1. RuRhAl2 (P4/mmm), 2 + 2 superlattice: DFT (PBE) E_f -0.89 eV atom⁻¹
2. trigonal YGeSbO6 (P312): r2SCAN meta-GGA effective mass of electrons 0.43 m0
3. Pt2B (P4/mmm), no spin: r2SCAN meta-GGA E_f 0.10 eV atom⁻¹
4. tetragonal NaMg3In4 (P4/mmm): r2SCAN meta-GGA crystallographic density Dx 4.90 g/cm³, decomposition energy ΔEd (compound minus competing phases) 15 meV/atom, cohesive energy Ec 2.14 eV atom⁻¹, total density of states (TDOS) at EF 0.37 per eV per atom
5. orthorhombic MgHf2O5 (Cmcm): DFT (PBE) E_f -3.26 eV atom⁻¹
6. hexagonal Tl2Ge4O9 (P63/m): r²SCAN, averaged at 300 K average effective mass of holes 1.73 m0
7. trigonal ordered Ba0.25Ca0.75Se (P-3m1): DFT (PBE) crystallographic density Dx 4.14 g/cm³, decomposition energy ΔEd (compound minus competing phases) 35 meV/atom, cohesive energy Ec 4.27 eV atom⁻¹
8. ZnO, (0001) biaxial strain, ε = +2.4%: DFT-LDA V/N 11.7 Å^3/atom [expt.: unstrained ZnO (P63mc): volume = 11.90 Å³/atom (293 K, diffraction)]
9. orthorhombic CaFeO3 (Pnma), double counting: following, kelvin: 600: PBEsol+DMFT at 600 K, paramagnetic paramagnetic DMFT band gap 0.0 eV, largest long-lived local moment along one axis in paramagnetic DMFT 3.7 μB, largest instantaneous local magnetic moment along one axis from DMFT 3.91 μB
10. cubic CaPb3 (Pm-3m): r2SCAN meta-GGA net magnetic moment μ 0.00 Bohr magnetons per atom
11. cubic TmCuAu6 (Fm-3m): r2SCAN meta-GGA V/N 17.8 Å^3/atom
12. Ruddlesden-Popper Sr2TiO4 (I4/mmm), -3% biaxial strain in the (001) plane, other dimensions held: DFT (PBE) theoretical energy gap 2.23 eV [expt.: unstrained Sr2TiO4 (I4/mmm): band gap = 3.52 eV (powder, 295 K, diffuse reflectance)]
13. KSnP (P63mc), on the lattice of KSnAs: LDA+SOC theoretical minimum direct band gap 0.514 eV
14. Ti4CN3 (Pm-3m): DFT (PBE) V/N 9.7 Å^3/atom
15. vacancy-ordered double perovskite Rb2PdI6: HSEsol theoretical smallest direct band-gap energy Eg,dir 0.53 eV, crystallographic density Dx 4.98 g/cm³, decomposition energy ΔEd (compound minus competing phases) 19 meV/atom
16. tetragonal LuAg2 (I4/mmm): DFT (PBEsol) bulk modulus B0 96 GPa
17. wurtzite BP, (11-20) biaxial strain, ε = +0.8%: DFT (PBEsol) strain along the (11-20) plane normal -0.168 %
18. rhombohedral Ca2Rh3P (R-3m): r2SCAN meta-GGA V/N 16.7 Å^3/atom
19. fluorite-type AuGa2, uniaxial strain ε = -1.2% along [001]: DFT (PBEsol) intrinsic resistivity at 300 K 9.5 micro-ohm cm [expt.: unstrained AuGa2 (Fm-3m): resistivity = 13 μΩ cm (295 K, quoted from Jan et al.)]
20. cubic TiRh3 (Pm-3m): r2SCAN meta-GGA crystallographic density Dx 10.62 g/cm³, cohesive energy Ec 5.92 eV atom⁻¹, total density of states (TDOS) at EF 0.83 per eV per atom [expt.: density = 10.51 g/cm³]
21. Ca2Ag2Sn2Te5 (P3m1): r2SCAN meta-GGA E_f -0.80 eV atom⁻¹
22. tetragonal BaO2 (I4/mmm): DFT-LDA bulk modulus B0 91 GPa [expt.: bulk modulus = 105 GPa]
23. tetragonal Mn4SiO6 (I-4), double counting: following, kelvin: 600: PBEsol+DMFT at 600 K, paramagnetic paramagnetic bandgap Eg calculated with DMFT 3.5 eV, largest long-lived local moment along one axis in paramagnetic DMFT 4.8 μB, largest instantaneous local magnetic moment along one axis from DMFT 4.86 μB
24. orthorhombic LaIBr2 (Cmcm): r²SCAN+rVV10 crystallographic density Dx 5.46 g/cm³, cohesive energy Ec 4.27 eV atom⁻¹